Calculated properties

GaAl3O6 (gallium aluminum oxide) (R-3, no. 148) (at 300 kelvin) was studied in DFT (r2SCAN), where its κL equals 18 W m-1 K-1, its lattice contribution to thermal conductivity in the isotopically pure limit equals 18 W m-1 K-1, its phonon thermal conductivity κph in grains of size 100 nm equals 9.7 W m-1 K-1, its phonon thermal diffusivity equals 5.7 mm²/s, its CV equals 3.12 MJ/(m³ K) and its heat-capacity-weighted phonon–phonon linewidth in per cent of frequency equals 1.0. Mn2F7 (P-1) was studied in r2SCAN+U+rVV10, where its C45 equals 2.3 GPa, its C46 equals -0.9 GPa and its C56 equals -0.4 GPa. A neutral Ca vacancy (V_{Ca}) in Ca(PF6)F (P-1, no. 2) (Ca-rich growth conditions) was studied in DFT (r2SCAN), where its ΔM_tot equals 0.0 Bohr magnetons. Within r2SCAN+SOC, the Cu-Ni compound Cu2Ni (P-3m1, no. 164) is found to have a N(E) within ~0.2 eV of EF of 0.568 states/eV per atom. Within DFT (r2SCAN), the Sc-Hf-Co-Cu compound ScHfCoCu (F-43m, no. 216) is found to have a Curie temperature of 303 K, a magnetic transition temperature (MFA) of 363 K, a paramagnetic Curie temperature θp of 363 K and a total magnon bandwidth W_mag of 171 meV. Li2Mg3Si2 (R3m) was studied in r2SCAN shifted to the HSE06 gap, where its ordinary index no at 589 nm (E ⊥ c) equals 4.72 and its n (E ∥ c, λ = 589 nm) equals 4.79. Within r2SCAN+U, BaMn2(PO4)2 (I4_1/acd, no. 142) is found to have a magnetic moment of 0.00 μ_B/atom. Electrons in A-type Y2O3 (P-3m1) was studied in r2SCAN + spin-orbit coupling, where its Seebeck coefficient at 300 K and a carrier concentration of 1e+18 cm⁻³ equals -528 μV K⁻¹, its Seebeck coefficient at 300 K and a carrier concentration of 1e+19 cm⁻³ equals -331 μV K⁻¹, its Seebeck coefficient at 300 K and a carrier concentration of 1e+20 cm⁻³ equals -150 μV K⁻¹ and its Seebeck coefficient at 300 K and a carrier concentration of 1e+21 cm⁻³ equals -43 μV K⁻¹. Within DFT (r2SCAN), Sc2ZrN3 (scandium zirconium nitride) (Immm, no. 71) is found to have a superconducting gap parameter Δ of 0.036 meV, a London penetration depth λL of 41 nm, a superconducting coherence length of 3700 nm, an electronic specific heat coefficient γ including electron-phonon enhancement of 3.6 mJ/(K² mol of formula units), a D(EF) including both spins of 0.19 per eV per atom and a plasma energy ħω_p of 5.6 eV. An interstitial H atom (H_{i}) in Ba7Zr(BO3)6 (R-3, no. 148) (in the growth limit that most favours this defect) was studied in r2SCAN with HSE06 band edges, where its formation energy for EF in the middle of the band gap equals 1.35 eV. A sheet of HfTiSnS6 (Cm) (3 layers) was studied in r2SCAN+D3(BJ), where its cleavage energy equals 0.38 J/m2. Within DFT (r2SCAN), LaPt2SnSi (lanthanum platinum tin silicide) (P4/nmm, no. 129) is found to have a La 5d orbital occupancy per atom of 2.1, a DOS-weighted average of E − EF over occupied La 5d states of -2.87 eV, a La 4f orbital occupancy per atom of 0.2, a DOS-weighted average of E − EF over occupied La 4f states of -2.35 eV, a Pt 5d orbital occupancy per atom of 9.0 and a DOS-weighted average of E − EF over occupied Pt 5d states of -3.91 eV. the La-Pd-Cu compound La2PdCu (Fm-3m, no. 225) was studied in BEEF-vdW (remark: doubtful), where its average electron speed at the Fermi level equals 3.409 10⁵ m/s. TlHgMnCl5 (thallium mercury manganese chloride) (C2/c, no. 15) was studied in r2SCAN+U+rVV10, where its average volume per atom equals 27.9 A^3/atom. amorphous In0.45Sn0.4W0.15Ox was studied in r2SCAN+rVV10 (remark: a learned potential made the glass; this method failed its lab check; its conductivities tend to be low), where its κAF at 300 K equals 0.705 W m-1 K-1 and its Dth at 300 K equals 0.295 mm²/s. the Y-Ni-Cu compound Y3Ni2Cu (P4/mmm, no. 123) was studied in DFT (r2SCAN), where its minimum Y–Ni interatomic distance equals 2.92 Å and its minimum Y–Cu interatomic distance equals 2.99 Å. Within DFT (r2SCAN), the La-Ag-Al compound La4AgAl3 (P4/mmm, no. 123) is found to have an average La Bader charge of 1.12 e, an average Ag Bader charge of -1.08 e and an average Al Bader charge of -1.13 e. Within DFT-PBEsol, T-yttrium tantalate (I4_1/a, no. 88) is found to have an average volume per atom of 12.1 A^3/atom. When YTaO4 (P2/c) is measured, the volume is 12.21 Å³/atom (diffraction). Within DFT (r2SCAN), the Rh-Pd-Zn-Ga compound RhPdZnGa (P4mm, no. 99) is found to have a Rh 4d orbital occupancy per atom of 8.6, a DOS-weighted average of E − EF over occupied Rh 4d states of -2.91 eV, a Pd 4d orbital occupancy per atom of 9.4, a DOS-weighted average of E − EF over occupied Pd 4d states of -3.78 eV, a Zn 3d orbital occupancy per atom of 10 and a DOS-weighted average of E − EF over occupied Zn 3d states of -7.61 eV. A (111) surface slab of W-Mo compound WMo (thickness t ≈ 7 Å) was studied in DFT-PBEsol, where its N(E) within ~0.2 eV of EF equals 0.851 states/eV per atom. the Cu-Au-Ga compound CuAu4Ga (Cmmm, no. 65) was studied in DFT (r2SCAN) (remark: elastically unstable), where its volumetric mass density equals 15.8 g/cm3. the Cu-Au-Al compound Cu7AuAl16 (Fm-3m, no. 225) was studied in DFT (r2SCAN), where its volumetric mass density equals 4.63 g/cm3, its E_compound − E_competing phases equals 5 meV per atom, its cohesive energy equals 3.91 eV atom⁻¹ and its density of states at the Fermi level equals 0.28 per eV per atom. Within hybrid DFT (HSE06), Sr3NiRu2O9 (P-3m1) is found to have a theoretical energy band gap of 2.49 eV. Ta5As4 (I4/m) was studied in PBEsol + spin-orbit coupling, where its electron-phonon resistivity at 300 K equals 54.0 uOhm cm. SrAlON (Pca21) was studied in DFT (r2SCAN), where its ΔE(VB1–VB2) equals 0.00 eV. Within r2SCAN+rVV10, amorphous Ge–Sb–Te (14 at.% Ge, 24 at.% Sb and 62 at.% Te) (remark: a learned potential made the glass; this method failed its lab check; its conductivities tend to be low) is found to have a κAF at 300 K of 0.152 W m-1 K-1 and a Dth at 300 K of 0.129 mm²/s. Within r2SCAN+SOC, CuAsS (P-3m1) (-2.4% biaxial strain in the (10-10) plane, other dimensions held) is found to have a theoretical energy band gap of 0.00 eV. Cu3FeS4 (copper iron sulfide) (I-42m, no. 121) was studied in DFT (r2SCAN), where its DOS at EF equals 0.47 per eV per atom. Ni3Sb2 (Ibam) was studied in DFT (r2SCAN), where its ε2^inter(0.5 eV) equals 56, its ε2^inter(0.75 eV) equals 55, its ε2^inter(1 eV) equals 52, its ε2^inter(1.25 eV) equals 39, its ε2^inter(1.5 eV) equals 32 and its ε2^inter(2 eV) equals 22. Within r2SCAN+rVV10, the K-Hg-Bi compound K2Hg2Bi (Immm, no. 71) is found to have a K-site Vzz of 0.44 ×10²¹ V/m², a K quadrupolar asymmetry parameter ηQ of 0.25, an unsigned quadrupole coupling constant (QCC) of K of 0.646 MHz, a highest ν_NQR(K) of 0.326 MHz, a Bi-site Vzz of -46.4 ×10²¹ V/m² and a Bi quadrupolar asymmetry parameter ηQ of 0.30. Within HSE06 + spin-orbit coupling, free holes in Ge3Sb4O12 (I-43d, no. 220) is found to have a Seebeck coefficient at 600 K and a carrier concentration of 1e+18 cm⁻³ of 735 μV K⁻¹, a Seebeck coefficient at 600 K and a carrier concentration of 1e+19 cm⁻³ of 536 μV K⁻¹, a Seebeck coefficient at 600 K and a carrier concentration of 1e+20 cm⁻³ of 338 μV K⁻¹ and a Seebeck coefficient at 600 K and a carrier concentration of 1e+21 cm⁻³ of 138 μV K⁻¹. Within DFT (r2SCAN), the Ti-Au-In compound TiAuIn (F-43m, no. 216) is found to have a formation energy of -0.39 eV atom⁻¹.